First-principles data

Crystal  Space group  Theory  Result  lab value
La2CuGa3Al4  #115  r2SCAN meta-GGA  energy above the convex hull 36 meV atom⁻¹; cohesive energy per atom 4.00 eV/atom; DOS at the Fermi level 0.23 per eV per atom; unrenormalised electronic heat capacity coefficient 5.5 mJ/(mol K²); calculated density 5.51 g cm⁻³  -
rock-salt rubidium chloride (RbCl)  #225  DFT-LDA  average linear CTE at 300 K 27.89 10⁻⁶/K; average Grüneisen parameter at 300 K 1.472; molar heat capacity at constant pressure and 300 K 50.58 J/(mol K); entropy at 298.15 K 90.26 J/(mol K)  linear thermal expansion coefficient = 36 10⁻⁶/K (300 K), Grüneisen parameter = 1.629 (rock salt, 298 K), heat capacity = 51.21 J/(mol K) (rock-salt, 298 K), standard entropy = 96 J/(mol K) (cubic, 298 K)
BaPdSn  #14  ab initio molecular dynamics (r2SCAN, at a learned potential's melting point)  AIMD enthalpy change on melting 60.9 kJ/mol; relative volume change upon fusion 5.9 %; AIMD crystal volume at the calculated melting temperature 31.08 Å^3/atom; mass density of the liquid phase from first-principles molecular dynamics at the computed melting point 6.10 g cm⁻³; average atomic diffusion coefficient in the melt at the calculated melting point (AIMD) 1.0 10⁻⁵ cm²/s; N(EF) of the liquid at the calculated Tm (AIMD) 0.51 per eV and atom  -
Y2Sc3S7  #12  r2SCAN meta-GGA  energy above the convex hull 0.0 meV atom⁻¹; cohesive energy per atom 5.72 eV/atom; DOS at the Fermi level 0.12 per eV per atom; unrenormalised electronic heat capacity coefficient 3.5 mJ/(mol K²); calculated density 3.64 g cm⁻³  -
CuAu3  Pm-3m  r2SCAN meta-GGA  isochoric heat capacity CV at T = 50 K 56.0 J/(mol K); isochoric heat capacity CV at T = 100 K 84.4 J/(mol K); isochoric heat capacity CV at T = 200 K 95.6 J/(mol K); isochoric heat capacity CV at T = 298 K 97.6 J/(mol K); isochoric heat capacity CV at T = 600 K 99.2 J/(mol K); isochoric heat capacity CV at T = 1000 K 99.6 J/(mol K)  -
Ca2Zn2P3  #12  r2SCAN meta-GGA  isochoric heat capacity CV at T = 50 K 37.1 J/(mol K); isochoric heat capacity CV at T = 100 K 95.9 J/(mol K); isochoric heat capacity CV at T = 200 K 145.6 J/(mol K); isochoric heat capacity CV at T = 298 K 160.3 J/(mol K); isochoric heat capacity CV at T = 600 K 170.8 J/(mol K); isochoric heat capacity CV at T = 1000 K 172.9 J/(mol K)  -
Na3Ce3CrO8  R-3m  r2SCAN+U  DOS at the Fermi level 0.56 per eV per atom; unrenormalised electronic heat capacity coefficient 19.7 mJ/(mol K²); calculated density 4.98 g cm⁻³  -
LiLa2VO6  P-1  r2SCAN meta-GGA  S_vib(50 K) 14 J/(mol K); S_vib(100 K) 53 J/(mol K); S_vib(200 K) 136 J/(mol K); S_vib(298 K) 206 J/(mol K); S_vib(600 K) 356 J/(mol K); S_vib(1000 K) 477 J/(mol K)  -
Sr2PtIrN2  #47  r2SCAN meta-GGA  energy above the convex hull 0.0 meV atom⁻¹; cohesive energy per atom 5.11 eV/atom; DOS at the Fermi level 0.28 per eV per atom; unrenormalised electronic heat capacity coefficient 4.02 mJ/(mol K²); calculated density 8.75 g cm⁻³; formation energy per atom including spin-orbit coupling -0.764 eV/atom  -
YBiMg2O6  #146  r2SCAN meta-GGA  S_vib(50 K) 9 J/(mol K); S_vib(100 K) 38 J/(mol K); S_vib(200 K) 114 J/(mol K); S_vib(298 K) 183 J/(mol K); S_vib(600 K) 335 J/(mol K); S_vib(1000 K) 457 J/(mol K)  -
NpFe4Al8  #139  r2SCAN meta-GGA  energy above the convex hull 0.0 meV atom⁻¹; cohesive energy per atom 4.31 eV/atom; DOS at the Fermi level 0.45 per eV per atom; unrenormalised electronic heat capacity coefficient 13.9 mJ/(mol K²); calculated density 5.88 g cm⁻³; formation energy per atom including spin-orbit coupling -0.330 eV/atom  Sommerfeld coefficient = 183 mJ/(mol K²) (from the specific heat, on a polycrystal)
TiFeRhGe  #216  PBEsol+DMFT  linear specific heat coefficient γ 26.168 mJ/(mol K²)  -
orthorhombic perovskite CaCrO3  -  r2SCAN+U, quasi-harmonic to first order, at constant pressure, with the electrons' part, if any  heat capacity at constant pressure at 300 K (r2SCAN+U) 97.5 J/(mol K)  -
RbKAgF4  #63  r2SCAN meta-GGA  energy above the convex hull 30 meV atom⁻¹; cohesive energy per atom 3.42 eV/atom; DOS at the Fermi level 0.10 per eV per atom; unrenormalised electronic heat capacity coefficient 1.68 mJ/(mol K²); calculated density 3.98 g cm⁻³  -
Bi4InS7  #8  r2SCAN+rVV10  energy above the convex hull 76 meV atom⁻¹; cohesive energy per atom 3.30 eV/atom; DOS at the Fermi level 0.38 per eV per atom; unrenormalised electronic heat capacity coefficient 10.9 mJ/(mol K²); calculated density 6.58 g cm⁻³; formation energy per atom including spin-orbit coupling -0.362 eV/atom  -
La2RuAl  #8  r2SCAN meta-GGA  energy above the convex hull 100 meV atom⁻¹; cohesive energy per atom 4.81 eV/atom; DOS at the Fermi level 0.80 per eV per atom; unrenormalised electronic heat capacity coefficient 7.56 mJ/(mol K²); calculated density 5.70 g cm⁻³  -
Mg3NiPt2In3  #189  r2SCAN meta-GGA  energy above the convex hull 52 meV atom⁻¹; cohesive energy per atom 3.66 eV/atom; DOS at the Fermi level 0.30 per eV per atom; unrenormalised electronic heat capacity coefficient 6.48 mJ/(mol K²); calculated density 8.91 g cm⁻³; formation energy per atom including spin-orbit coupling -0.498 eV/atom  -
HoRhGe  #62  r2SCAN meta-GGA  energy above the convex hull 0.0 meV atom⁻¹; DOS at the Fermi level 0.39 per eV per atom; unrenormalised electronic heat capacity coefficient 2.73 mJ/(mol K²); calculated density 10.26 g cm⁻³  -
Ba3CrN3  P63/m  r2SCAN meta-GGA  S_vib(50 K) 31.5 J/(mol K); S_vib(100 K) 82.6 J/(mol K); S_vib(200 K) 161.7 J/(mol K); S_vib(298 K) 217.7 J/(mol K); S_vib(600 K) 326.9 J/(mol K); S_vib(1000 K) 413.0 J/(mol K)  -
Co2AgCu3Al2  #160  PBEsol+DMFT  linear specific heat coefficient γ 20.752 mJ/(mol K²)  -
tetragonal perovskite TiSnO3  P4mm  r2SCAN meta-GGA  S_vib(50 K) 12.0 J/(mol K); S_vib(100 K) 36.0 J/(mol K); S_vib(200 K) 82.0 J/(mol K); S_vib(298 K) 119.0 J/(mol K); S_vib(600 K) 195.5 J/(mol K); S_vib(1000 K) 256.5 J/(mol K)  -
Ti2RhPt6  #12  r2SCAN meta-GGA  energy above the convex hull 67 meV atom⁻¹; cohesive energy per atom 6.20 eV/atom; DOS at the Fermi level 0.72 per eV per atom; unrenormalised electronic heat capacity coefficient 15.21 mJ/(mol K²); calculated density 16.84 g cm⁻³; formation energy per atom including spin-orbit coupling -0.746 eV/atom  -
Tl2MgU2Se6  #12  r2SCAN+rVV10  energy above the convex hull 37 meV atom⁻¹; cohesive energy per atom 4.37 eV/atom; DOS at the Fermi level 0.21 per eV per atom; unrenormalised electronic heat capacity coefficient 5.6 mJ/(mol K²); calculated density 6.90 g cm⁻³; formation energy per atom including spin-orbit coupling -1.187 eV/atom  -
YMn6Si6  #191  r2SCAN meta-GGA  energy above the convex hull 45 meV atom⁻¹; cohesive energy per atom 4.36 eV/atom; DOS at the Fermi level 0.21 per eV per atom; unrenormalised electronic heat capacity coefficient 6.4 mJ/(mol K²); calculated density 5.59 g cm⁻³  -
BaSr2Zn6Al3  #123  r2SCAN meta-GGA  energy above the convex hull 106 meV atom⁻¹; cohesive energy per atom 2.29 eV/atom; DOS at the Fermi level 0.46 per eV per atom; unrenormalised electronic heat capacity coefficient 12.8 mJ/(mol K²); calculated density 4.73 g cm⁻³  -
Ti2Ir3In  P4/mmm  r2SCAN meta-GGA  energy above the convex hull 46 meV atom⁻¹; cohesive energy per atom 6.27 eV/atom; DOS at the Fermi level 0.51 per eV per atom; unrenormalised electronic heat capacity coefficient 7.20 mJ/(mol K²); calculated density 13.99 g cm⁻³; formation energy per atom including spin-orbit coupling -0.733 eV/atom  -
Ba2Sr3Al6  #187  r2SCAN meta-GGA  energy above the convex hull 17 meV atom⁻¹; cohesive energy per atom 3.08 eV/atom; DOS at the Fermi level 0.65 per eV per atom; unrenormalised electronic heat capacity coefficient 16.8 mJ/(mol K²); calculated density 3.48 g cm⁻³  -
YPtPdIn  #186  PBEsol+DMFT  linear specific heat coefficient γ 5.468 mJ/(mol K²)  -
copper(II) sulfate (CuSO4)  #62  r2SCAN meta-GGA  S_vib(50 K) 7.8 J/(mol K); S_vib(100 K) 28.2 J/(mol K); S_vib(200 K) 70.2 J/(mol K); S_vib(298 K) 105.0 J/(mol K); S_vib(600 K) 184.8 J/(mol K); S_vib(1000 K) 254.4 J/(mol K)  standard entropy = 109 J/(mol K)
MgRuGa  #38  r2SCAN meta-GGA  energy above the convex hull 52 meV atom⁻¹; cohesive energy per atom 3.86 eV/atom; DOS at the Fermi level 0.40 per eV per atom; unrenormalised electronic heat capacity coefficient 2.85 mJ/(mol K²); calculated density 7.19 g cm⁻³  -
Sc6RuSn2  #189  r2SCAN meta-GGA  energy above the convex hull 32 meV atom⁻¹; cohesive energy per atom 4.69 eV/atom; DOS at the Fermi level 0.45 per eV per atom; unrenormalised electronic heat capacity coefficient 9.63 mJ/(mol K²); calculated density 4.98 g cm⁻³; formation energy per atom including spin-orbit coupling -0.586 eV/atom  -
HgNi  #221  PBEsol+DMFT  linear specific heat coefficient γ 4.078 mJ/(mol K²)  -